HSE06 run on bismuth orthoniobate (C2/c) finished: calculated maximum gap around the Fermi energy = 3.698 eV, calculated occupied-unoccupied gap = 3.698 eV [experimental value: BiNbO4 (phase not stated): band gap = 2.6 eV]
HSE06 run on K2WO3S (P-1), phosphorus on the sulfur site (PS), 1 in 4 finished: calculated maximum gap around the Fermi energy = 2.093 eV, calculated occupied-unoccupied gap = 1.579 eV, net spin magnetisation per cell = 1 Bohr magnetons, highest spin moment of any atom = 0.440 Bohr magnetons
PBEsol run on ordered In0.375Ga0.625P0.875As0.125 (Pmm2), zinc on the gallium site (ZnGa) (site 4 of 5), 1 in 10 finished: calculated maximum gap around the Fermi energy = 0.746 eV, calculated occupied-unoccupied gap = 0.000 eV
PBEsol run on Sr2CuO2Cl (R-3m), neutral oxygen vacancy (VO), 24-atom cell finished: calculated maximum gap around the Fermi energy = 1.539 eV, calculated occupied-unoccupied gap = 1.539 eV
HSE06 run on Cs2NiAs2 (C2/c), bismuth on the arsenic site (BiAs), 1 in 12 finished: calculated maximum gap around the Fermi energy = 1.546 eV, calculated occupied-unoccupied gap = 1.546 eV
r2SCANh run on indium(II) telluride (I4/mcm) finished: calculated maximum gap around the Fermi energy = 0.627 eV, calculated occupied-unoccupied gap = 0.627 eV [experimental value: band gap = 0.4 eV (tetragonal TlSe-type, 77 K, scanning tunnelling spectroscopy)]
OFR2 run on YScTl2Te4 (P2/m), neutral thallium on the yttrium site (TlY), 32-atom cell finished: calculated maximum gap around the Fermi energy = 0.565 eV, calculated occupied-unoccupied gap = 0.000 eV
DD-r2SCANH run on ZnIn2SnO6 (R3), bismuth on the tin site (BiSn), 1 in 7 finished: calculated maximum gap around the Fermi energy = 1.488 eV, highest spin moment of any atom = 0.141 Bohr magnetons
HSE06 run on ordered Mg1.5Cd0.5SnO4 (Imm2) finished: calculated maximum gap around the Fermi energy = 3.701 eV, calculated occupied-unoccupied gap = 3.701 eV
HSE06 run on cesium hexafluoroiodate(V) (R-3) finished: calculated maximum gap around the Fermi energy = 5.395 eV, calculated occupied-unoccupied gap = 5.395 eV
HSE06 run on Ba3SrNb2O9 (P-3m1), selenium on the niobium site (SeNb), 1 in 4 finished: calculated maximum gap around the Fermi energy = 2.055 eV, calculated occupied-unoccupied gap = 1.198 eV, net spin magnetisation per cell = 1 Bohr magnetons, highest spin moment of any atom = 0.175 Bohr magnetons
M11 run on hexagonal InGaO3 (P63/mmc), cobalt on the gallium site (CoGa), 1 in 8 (remark: doubtful: the run may have ended in a false, metastable or unconverged electronic or spin state) finished: calculated maximum gap around the Fermi energy = 8.098 eV, calculated occupied-unoccupied gap = 8.098 eV, net spin magnetisation per cell = 2 Bohr magnetons, highest spin moment of any atom = 1.932 Bohr magnetons [experimental value: undoped InGaO3 (β-Ga2O3 type, C2/m): band gap = 3.3 eV (approximate)]
GW (G0W0 from r2SCAN) run on KNaTiF6 (P312), neutral interstitial xenon (Xe_{i}), 27-atom cell finished: calculated maximum gap around the Fermi energy = 8.714 eV, calculated occupied-unoccupied gap = 8.714 eV
mBEEF run on rhombohedral dibismuth triselenide (R-3m), yttrium on the bismuth site (YBi), 1 in 14 finished: calculated maximum gap around the Fermi energy = 0.953 eV, calculated occupied-unoccupied gap = 0.953 eV [experimental value: undoped Bi2Se3 (tetradymite, R-3m): band gap = 0.27 eV (298 K)]
HSE06 run on CaInVF6 (P312), neutral calcium interstitial (Ca_{i}), 27-atom cell (remark: doubtful) finished: calculated maximum gap around the Fermi energy = 2.040 eV
HSE06 run on orthorhombic perovskite barium metatitanate finished: calculated maximum gap around the Fermi energy = 3.589 eV, calculated occupied-unoccupied gap = 3.589 eV [experimental value: BaTiO3 (perovskite): band gap = 3.2 eV (approximate, undoped)]
r2SCANh run on InYAl2N4 (P3m1), under +3% of biaxial strain in the (0001) plane (on the ordered crystal's own axes) finished: calculated maximum gap around the Fermi energy = 2.360 eV, calculated occupied-unoccupied gap = 2.360 eV
HSE06 run on ordered PbS0.25Se0.75 (Pmm2), neutral sulfur interstitial (S_{i}), 32-atom cell finished: calculated maximum gap around the Fermi energy = 0.607 eV, calculated occupied-unoccupied gap = 0.607 eV
PBEsol run on La6OsI10 (P-1) finished: calculated maximum gap around the Fermi energy = 1.308 eV, calculated occupied-unoccupied gap = 0.119 eV
r2SCAN0 run on monoclinic zinc tungsten oxide, palladium on the zinc site (PdZn), 1 in 4 finished: calculated maximum gap around the Fermi energy = 3.841 eV, calculated occupied-unoccupied gap = 3.841 eV, net spin magnetisation per cell = 2 Bohr magnetons, highest spin moment of any atom = 1.476 Bohr magnetons
HISS run on Ca3SbBr3 (Pm-3m) finished: calculated maximum gap around the Fermi energy = 2.834 eV, calculated occupied-unoccupied gap = 2.834 eV
DD-r2SCANH run on Na2ZnGe2S6 (Cc) finished: calculated maximum gap around the Fermi energy = 4.272 eV, calculated occupied-unoccupied gap = 4.272 eV [experimental value: band gap = 3.25 eV]
GW (G0W0 from r2SCAN) run on α-AlF3 (R-3c), O substituting for F, 1 in 24 (remark: doubtful) finished: calculated maximum gap around the Fermi energy = 6.503 eV [experimental value: undoped AlF3 (R-3c): band gap = 11.0 eV (approximate value)]
r2SCAN run on NbS2H, Se substituting for S in a sheet, 1 in 18 finished: calculated maximum gap around the Fermi energy = 2.546 eV, calculated occupied-unoccupied gap = 2.546 eV